| Compound | Symmetry | Case | Theory | Remark | Result | measured |
|---|---|---|---|---|---|---|
| AlAuSe$_2$ | P2$_1$/m, monoclinic | - | r2SCAN+rVV10 | - | imaginary part of the interband dielectric function at 0.5 eV 7.7; imaginary part of the interband dielectric function at 0.75 eV 27; imaginary part of the interband dielectric function at 1 eV 11; imaginary part of the interband dielectric function at 1.25 eV 5.9; imaginary part of the interband dielectric function at 1.5 eV 4.1; imaginary part of the interband dielectric function at 2 eV 2.9 | - |
| In$_2$Ba | Imma, orthorhombic | (110)-oriented surface, In-terminated, with Ba beneath | DFT-r2SCAN | - | electron work function 2.89 eV | - |
| Cr$_2$FeS$_4$ | C2/m, monoclinic | - | DFT-r2SCAN | - | volume per atom 13.6 Å^3/atom | Cr2FeS4 (Fd-3m): volume = 17.83 Å³/atom (diffraction) |
| PtSn$_2$Hf$_2$Se$_{10}$ | Cm, monoclinic | two-dimensional (2D) nanosheet, 1 ML | rev-vdW-DF2 | - | surface ionization energy 5.90 eV | - |
| In$_7$Ir$_3$ | Im$\bar{3}$m, cubic | - | DFT-r2SCAN | - | dip position in the reflection spectrum 670 nm; reflectance at the dip minimum 37 % | - |
| Fd-3m ZrW2(111) on P42/mnm MgF2(101) | - | - | r2SCAN+rVV10 with HSE06 band edges | this method failed a lab check: a barrier's change between two metals on one substrate | Schottky barrier Φ$_n$ 2.41 eV; Schottky barrier Φ$_p$ 7.22 eV | - |
| Al$_4$CdO$_7$ | C2/c, monoclinic | (110)-oriented surface, O-terminated, with Al beneath, from the bulk band edges | DFT-r2SCAN | - | surface ionization energy 6.98 eV | - |
| Al$_2$ZnTi | P4/mmm, tetragonal | - | DFT-r2SCAN | - | number of 3d electrons per titanium atom in filled states 3.3; occupied Ti 3d band centre relative to E$_F$ -1.83 eV; number of 3d electrons per zinc atom in filled states 9.9; occupied Zn 3d band centre relative to E$_F$ -7.82 eV; number of 3p electrons per aluminum atom in filled states 2.5; occupied Al 3p band centre relative to E$_F$ -3.86 eV | - |
| AlTi$_3$Rh$_{12}$ | Fmm2, orthorhombic | - | PET-MAD-S 1.6 (machine-learned potential) | - | aggregate shear-wave velocity V$_S$ 2.995 km/s; θ$_D$ from the mean sound velocity 413.9 K | - |
| TaK$_3$Po$_2$Se$_2$ | Fmm2, orthorhombic | - | r2SCAN+rVV10 | - | effective mass of electrons along the crystallographic b axis 0.58 m_0; effective mass of electrons along the crystallographic a axis 1.4 m_0; c-axis electron effective mass 2.3 m_0 | - |
| α-Al2O3 | R-3c | Ca on Al's site next to La on Al's site | PBE0 | - | pair binding energy ((Ca$_{Al}$–La$_{Al}$) (q = +2) formed from Ca$_{Al}$ (q = +1) + La$_{Al}$ (q = +1), positive means attraction) 0.42 eV; pair binding energy ((Ca$_{Al}$–La$_{Al}$) (q = 0) formed from Ca$_{Al}$ (q = 0) + La$_{Al}$ (q = 0), positive means attraction) 0.73 eV; pair binding energy ((Ca$_{Al}$–La$_{Al}$) (q = -1) formed from Ca$_{Al}$ (q = -1) + La$_{Al}$ (q = 0), positive means attraction) 0.19 eV | - |
| double perovskite SnMgLa$_2$O$_6$ | - | n-type carriers | HSE06 with spin–orbit coupling | - | thermopower S with 1e+18 carriers/cm³ at 300 K -412 μV/K; thermopower S with 1e+19 carriers/cm³ at 300 K -220 μV/K; thermopower S with 1e+20 carriers/cm³ at 300 K -80 μV/K | - |
| Ti$_4$GeAsN$_2$ | P$\bar{6}$m2, hexagonal | - | DFT-r2SCAN | - | first-neighbor distance r(Ti–N) 2.11 Å; first-neighbor distance r(Ti–As) 2.58 Å; first-neighbor distance r(Ti–Ge) 2.71 Å | - |
| chalcopyrite GaCuTe$_2$ | I$\bar{4}$2d, tetragonal | Si substituting for Ga, under the most favorable growth conditions for the defect | r2SCAN+rVV10 with HSE06 band edges | further charges may be stable | formation energy (charge +1, Fermi level at VBM) 0.12 eV; formation energy (charge 0, Fermi level at VBM) 1.20 eV; formation energy (charge -1, Fermi level at VBM) 2.20 eV; formation energy (charge -2, Fermi level at VBM) 4.28 eV; formation energy (charge -3, Fermi level at VBM) 5.90 eV | - |
| MnP$_2$O$_6$ | C2/c, monoclinic | - | r2SCAN+U | - | ΔH$_f$ -2.43 eV/atom | - |
| Au$_5$Pd$_2$La$_5$ | C2/m, monoclinic | - | DFT-r2SCAN | - | first-neighbor distance r(Pd–Au) 2.75 Å; first-neighbor distance r(La–Pd) 3.00 Å; NN Au–Au separation 3.02 Å; first-neighbor distance r(La–Au) 3.07 Å | - |
| MnFeSe$_3$ | P2$_1$/m, monoclinic | - | DFT-PBEsol | - | volume per atom 16.9 Å^3/atom | - |
| Bi2TeO6 | P21/c | Gd on Bi's site | r2SCAN with HSE06 band edges | - | luminescence band width at 300 K for capture of an electron by the defect with charge +1 0.64 eV | - |
| BiAgSCl$_2$ | Cmcm, orthorhombic | - | r2SCAN with spin–orbit coupling | - | spin-orbit-induced spin splitting in the valence band 0.00 meV; linear spin-splitting coefficient for holes 0.00 eV Å; conduction-electron spin splitting 0.00 meV; conduction-band spin-splitting coefficient α 0.00 eV Å | - |
| AlZnON | Pmc2$_1$, orthorhombic | valence-band holes | r2SCAN with spin–orbit coupling | - | thermopower S with 1e+18 carriers/cm³ at 600 K 700 μV/K; thermopower S with 1e+19 carriers/cm³ at 600 K 502 μV/K; thermopower S with 1e+20 carriers/cm³ at 600 K 305 μV/K; thermopower S with 1e+21 carriers/cm³ at 600 K 123 μV/K | - |
| MgSiO$_3$ | Pbca, orthorhombic | - | DFT-r2SCAN | - | elastic stiffness constant C$_{11}$ 214 GPa; elastic stiffness constant C$_{12}$ 57.0 GPa; elastic stiffness constant C$_{13}$ 48.9 GPa; elastic stiffness constant C$_{22}$ 240 GPa; elastic stiffness constant C$_{23}$ 75.0 GPa; elastic stiffness constant C$_{33}$ 177 GPa | - |
| NpCeNa$_2$S$_4$ | P2/m, monoclinic | Np-237 Mossbauer data | DFT-r2SCAN | - | Np isomer shift δ (vs. NpAl$_2$) 22 mm/s | - |
| K$_3$CmBr$_6$ | P2$_1$/c, monoclinic | - | r2SCAN+rVV10 | - | average Bader volume per K atom 22.1 Å3; ⟨V$_{Bader}$⟩(Cm) 20.0 Å3; average Bader volume per Br atom 44.1 Å3 | - |
| amorphous Si47B34P19 oxide | - | - | r2SCAN+rVV10 | a learned potential made the glass | harmonic c$_V$ at 500 K 1.03 J/(g K); harmonic c$_V$ at 600 K 1.10 J/(g K) | - |
| Pt$_9$Ti$_2$Ge | P4/mmm, tetragonal | neutral vacancy on the Pt sublattice (site 3 of 4), 24 atoms per supercell | DFT-PBEsol | doubtful: the average over energy may be far from the value at the Fermi level itself, and can even change the other way | N(E) within ~0.4 eV of E$_F$ 0.475 states/eV per atom | - |
| changchengite (IrBiS) | - | - | r2SCAN's bands fitted to HSE06's (with spin-orbit coupling) | - | band gap used in the calculation (HSE06 with spin-orbit coupling) 1.23 eV | - |
| YAgTeS | P21 | - | r2SCAN+rVV10 | - | average Bader volume per Ag atom 21.6 Å3; average Bader volume per Y atom 15.2 Å3; average Bader volume per Te atom 36.4 Å3; average Bader volume per S atom 27.9 Å3 | - |
| PdGdSb | P6$_3$mc, hexagonal | (10$\bar{1}$0)-oriented surface, terminated by half a layer of Gd, with PdSb beneath | DFT-r2SCAN | - | surface energy σ 1.36 J/m² | - |
| NbZr$_5$Tm$_2$ | Amm2, orthorhombic | - | r2SCAN, Reuss's bound at 300 K | - | r2SCAN-calculated K$_{Reuss}$ at 300 K 81.3 GPa | - |
| ScGeO | P4/nmm, tetragonal | - | DFT-r2SCAN | - | dip position in the reflection spectrum 740 nm; reflectance at the dip minimum 41 % | - |
| GaPtFeMn | F$\bar{4}$3m, cubic | keeping the MnFeNiGa lattice | DFT-PBEsol | - | wavenumber of the lowest-lying optical phonon at the Brillouin zone centre (negative if imaginary) 226.8 cm⁻¹ | - |
| SnGa$_6$Ag | P4/mmm, tetragonal | - | DFT-PBEsol | - | N(E) within ~0.4 eV of E$_F$ 0.403 states/eV per atom | - |